Computed values

[r2SCAN meta-GGA] Ir2Si3 [P63/mmc]: wavelength at the reflectance minimum = 580 nm, minimum reflectance of the dip = 42 %
[HSE06 hybrid DFT] KMgCrF6 [P-31c]: calculated E_g^dir = 6.01 eV
[r2SCAN meta-GGA] Zr2CoCuSn2 [P3m1]: G = 69.2 GPa, E = 173 GPa, Poisson ratio = 0.25, density = 8.04 g/cm3, bulk modulus B = 114 GPa, universal elastic anisotropy index = 0.22
[DFT (PBEsol)] LiAlSi2O6 [C2/c]: cell length a = 9.527 angstrom, unit-cell edge length b = 8.394 angstrom, lattice constant c = 5.231 angstrom, unit cell parameter beta = 110.45 °; vs lab value: a = 5.22, b = 8.395, c = 9.099 Å (monoclinic pyroxene (alpha-spodumene), single crystal, 294 K, I2/a setting, single-crystal X-ray diffraction, on the paper's own axes)
[r2SCAN+rVV10] K2AuVS4 [Fddd]: energy above the convex hull = 58 meV/atom, cohesive energy = 3.89 eV atom⁻¹, density = 3.72 g/cm3, formation energy with SOC = -1.028 eV atom⁻¹
[HSE06 hybrid DFT] InSb2S4F [C2/m], (001) surface, ending in S over In, from the bulk band edges: surface electron affinity = 4.3 eV
[r2SCAN meta-GGA] AgZn3InS5 [P1]: In 5p orbital occupancy per atom = 1.5, S 3p orbital occupancy per atom = 5.1, occupied S 3p band center relative to the valence band maximum = -2.83 eV
[r2SCAN + SOC] Ba2AuO2Br [R-3m]: valence-band spin splitting = 0.00 meV, valence-band spin-splitting coefficient α = 0.00 eV Å, conduction-band spin splitting = 0.00 meV, conduction-band spin-splitting coefficient α = 0.00 eV Å
[HSE06 hybrid DFT] Pb4Se3S [P4/mmm]: calculated E_g^dir = 0.68 eV
[r2SCAN shifted to the HSE06 gap] MgSiF6 [R-3]: n_∞ = 1.36, optical permittivity ε_opt = 1.85, n at 589 nm = 1.36, static electronic birefringence = 0.001, double refraction for 589 nm light = 0.001, reciprocal dispersive power = 160
[r2SCAN+U] Fe2Sc2O7 [Fd-3m]: root-mean-square displacement of Fe along one axis at 298 K = 0.060 angstrom, root-mean-square displacement of Sc along one axis at 298 K = 0.101 angstrom, root-mean-square displacement of O along one axis at 298 K = 0.085 angstrom
[r2SCAN meta-GGA] Ca8P5H [I-4]: splitting of the top two valence bands = 0.00 eV
[r2SCAN+rVV10] CsCaInS3 [Cmcm]: density-of-states mass of conduction electrons = 0.40 m₀, N_C (300 K) = 6.4e+18 cm^-3, energy offset of the second conduction band from the first = 0.52 eV, hole effective mass m_p* = 1.6 m₀, effective hole mass for density of states calculations = 3.7 m₀, effective density of states in the valence band at room temperature = 1.8e+20 cm^-3
[r2SCAN meta-GGA] Y2Pd5Ag [Pbam]: L* value = 78, a* value = 0.00, CIELAB b* = -3, chroma in the CIE L*a*b* colour space = 3
[the study of a defect (r2SCAN+rVV10, against HSE06's band edges)] ZnSc2Se4 [Pnma], point defect H_{i}: E_f(defect) at E_F = (E_V + E_C)/2 for the most favorable chemical potentials = 1.77 eV
[r2SCAN meta-GGA] Ta2AuC [R-3m]: small-sphere absorption in water over the 400–700 nm range = 14 μm²/μm³, small-sphere absorption in water over the 700–1350 nm range = 5.3 μm²/μm³
[GFN1-xTB (tight binding)] Ge3Si11 [Cm], point defect Mg_{Si} (site 4 of 11), x_Mg = 9.09%: calculated E_LUMO − E_HOMO = 0.000 eV
[revPBE+D3] CsSmGeSe4 [P212121] (remark: 4f levels left out): calculated E_g^dir = 1.68 eV; vs lab value: band gap 2.2 eV
[r2SCAN+U] FrGdMo2O8 [P-3m1]: m_e* in the ab plane = 1.1 m₀, electron m* (∥ c) = 4.7 m₀
[r2SCAN meta-GGA] TbNi4Au [F-43m], (100) slab, 2 Ni termination above Tb: workfunction = 4.3 eV
[Boltzmann equation in the hybrid HSE06] SrZrSe3 [Pnma], temperature: 300: orientationally averaged κ_ph at room temperature from the BTE with HSE06 force constants = 1.38 W/m·K, lowest directional lattice thermal conductivity at room temperature from the Boltzmann transport equation with HSE06 = 0.82 W/m·K, ratio of maximum to minimum directional lattice thermal conductivity at room temperature from the Boltzmann transport equation with HSE06 = 2.94, average phonon linewidth as a percentage of frequency at room temperature from a BTE calculation at the HSE06 level = 2.83 %, κ_C/(κ_P + κ_C) at room temperature (phonon BTE, HSE06) = 16.48 %
[r2SCAN meta-GGA] BaRuZn2Ga [P4/mmm]: electric field gradient V_zz at Ga = -18.0 ×10²¹ V/m², Ga quadrupolar asymmetry parameter η_Q = 0.00, unsigned quadrupole coupling constant (QCC) of Ga = 74.5 MHz, highest-frequency Ga NQR line = 37.2 MHz
[PET-OMat-S (machine-learned potential)] La6In2CN [Fm-3m]: Voigt–Reuss–Hill shear modulus = 40.28 GPa, polycrystalline Young's modulus (Hill) = 98.32 GPa, highest Γ-point phonon frequency of the simulation cell = 346.8 1/cm, formation energy referenced to the Pm-3m phases of La3InN and La3InC = -4.012 meV/atom, Poisson's ratio (Hill) = 0.220, polycrystalline P-wave velocity = 4.173 km/s
[r2SCAN meta-GGA] ZrSb [Cmcm], (001) surface, ending in Sb over Zr: workfunction = 4.7 eV